scheelite-type KTcO4 (I4_1/a, #88), 300 K
functional: r²SCAN
phonon thermal conductivity parallel to c: 0.90 W m⁻¹ K⁻¹

MgIrAs (C2/m)
functional: r²SCAN+rVV10
compression modulus: 118 GPa

BaZrN2 (P4/nmm, #129)
functional: GW (G0W0 from r²SCAN)
computed bandgap: 2.21 eV
measured: band gap 1.97 eV (polycrystal, optical absorption edge)

KCr4O8 (I4/m)
functional: SOGGA
electronic density of states near the Fermi level (within about 0.4 eV): 0.352 states/eV per atom
spin polarization around the Fermi energy: 99.60 %
largest local magnetic moment (spin contribution): 2.255 Bohr magnetons

perovskite SrHfS3 (Pnma), La on Sr's site, in the growth that favours it most
functional: r²SCAN with HSE06 band edges
ΔE_f(q = +1) with the Fermi energy at the VBM: -2.23 eV
ΔE_f(q = 0) with the Fermi energy at the VBM: 0.09 eV

Mg2Si5N8 (Cc, #9), electrons as charge carriers
functional: HSE06 + SOC
Seebeck coefficient at 900 K and a carrier concentration of 1e+18 cm⁻³: -531 uV/K
Seebeck coefficient at 900 K and a carrier concentration of 1e+19 cm⁻³: -334 uV/K
Seebeck coefficient at 900 K and a carrier concentration of 1e+20 cm⁻³: -154 uV/K

HfFe4Zn (F-43m, #216)
functional: r²SCAN
magnetisation μ_0M: 1.23 T
electron spin polarisation at ε_F: -63 %

BaSrBi2O6 (P2_1, #4)
functional: HSE06 + SOC
S_undoped(600 K): -318 uV/K
S_undoped(900 K): -219 uV/K

Nb6Mo5Al (Immm)
functional: r²SCAN
plasma frequency ω_p: 4.45 eV
RMS Fermi velocity: 4.66 ×10⁵ m/s
figure of merit ρ_0λ: 12.5 ×10⁻¹⁶ Ω m²
plasma frequency along the direction where it is lowest: 4.16 eV
Drude plasma energy (maximum over directions): 4.69 eV
ρλ along the most favorable axis: 10.9 ×10⁻¹⁶ Ω m²

amorphous 54Ta2O5–20.6SiO2–20.6TiO2–4.8Ga2O3 (mol%)
functional: r²SCAN+rVV10
remark: a learned potential made the glass; this method failed its lab check; its conductivities tend to be low
Allen–Feldman thermal conductivity κ_AF at T = 600 K: 0.806 W m⁻¹ K⁻¹

Li3As (0001) with a ZrSe3 (001) overlayer
functional: r²SCAN+rVV10
interfacial work of separation: 0.66 J m⁻²
minimum distance across the interface d_min: 2.56 Å
interfacial dipole energy: 2.14 eV

CuAu-ordered InGaP2 (P-4m2, #115)
functional: r²SCAN
specific heat capacity at constant volume c_V (T = 298 K): 0.360 J g⁻¹ K⁻¹

BaV2SiO8 (P-3, #147)
functional: r²SCAN
K: 40.4 GPa

Be3Zn2Te5 (R3m, #160)
functional: PBEsol
atomic volume: 24.4 Å3/atom

wurtzite CdS (P6_3mc, #186), ε_[0001] = +1%, uniaxial
functional: AM05
remark: doubtful
total (electronic + ionic) dielectric constant: 9.7
measured: unstrained CdS (P63mc): static permittivity 9.02 (single crystal, 300 K, component for shear acoustic mode)

TiCoNiRh (Pmmm, #47)
functional: r²SCAN
Co quadrupolar coupling constant C_Q (absolute value): 24.0 MHz
highest Co NQR frequency: 5.13 MHz
principal EFG component V_zz at the Ni site: -1.90 ×10²¹ V/m²
electric field gradient asymmetry η at the nickel nucleus: 0.65
Ni quadrupolar coupling constant C_Q (absolute value): 7.44 MHz
highest Ni NQR frequency: 3.98 MHz